Calculations on TiAl3-type NbGa$_{3}$ with GGA-PBEsol yield a unit cell dimension a of 3.773 Å, a unit-cell edge length c of 8.677 Å, a density of 8.120 g/cm3, an average nearest-neighbor distance of 2.668 Å, a shortest center-to-vertex distance in the Nb coordination polyhedron of 2.668 Å and a distance from niobium to the furthest atom in its first coordination sphere of 2.875 Å. In the lab, it shows a = 3.79 Å (TiAl3 type (DO22)). With GGA-PBEsol, we obtain for γ-MoC (P$\bar{6}$m2, no. 187) (remark: without LO-TO splitting) a maximum zone-center phonon frequency (no LO-TO splitting) of 608 cm^-1. With GGA-PBEsol, we obtain for GaAl$_{2}$N$_{3}$ (P3m1, no. 156) a mean atomic volume of 10.8 Å3/atom. Calculations on Cs2SeO4 (Pnma) with r2SCAN meta-GGA yield a ΔE$_{f}$ of -1.56 eV/atom. As measured, Cs2SeO4 (Pnma) has a formation enthalpy of -272.34 kcal/mol (298 K). With HSE06@PBE, we obtain for YAlN$_{2}$ (P3m1, no. 156) (+3% (0001) biaxial strain, out-of-plane dimension fixed) a calculated direct band gap of 3.040 eV. With r²SCAN+D3, we obtain for NaOH (Amm2, no. 38) a mean atomic volume of 9.2 Å3/atom. Measurements on NaOH (P21/m) find a volume of 10.98 Å³/atom (diffraction). Calculations on LiH$_{2}$OCl (Cmcm, no. 63) with SevenNet-0 (machine-learned potential) yield a mean atomic volume of 11.5 Å3/atom. Experimentally, it has a volume of 11.10 Å³/atom (diffraction). With r2SCAN meta-GGA, we obtain for NiP3 (Im-3) a bulk modulus of 127 GPa. With r²SCAN+rVV10, we obtain for HgAlS$_{2}$ (C2/m, no. 12) a mean atomic volume of 23.2 Å3/atom. Calculations on RaLa2CoO5 (Immm) with r²SCAN+U yield a ΔE$_{f}$ of -3.00 eV/atom. Calculations on LiRhSeS (P3m1, no. 156) (carriers: holes) with full matrix elements in PBEsol, on HSE06's bands yield a hole mobility calculated with full matrix elements of 79 cm²/Vs. With HSE06 hybrid DFT, we obtain for a PbHfS$_{3}$(010) slab (Pnma, no. 62) (3.8 Å thick) a valence band maximum below the vacuum level of 7.03 eV.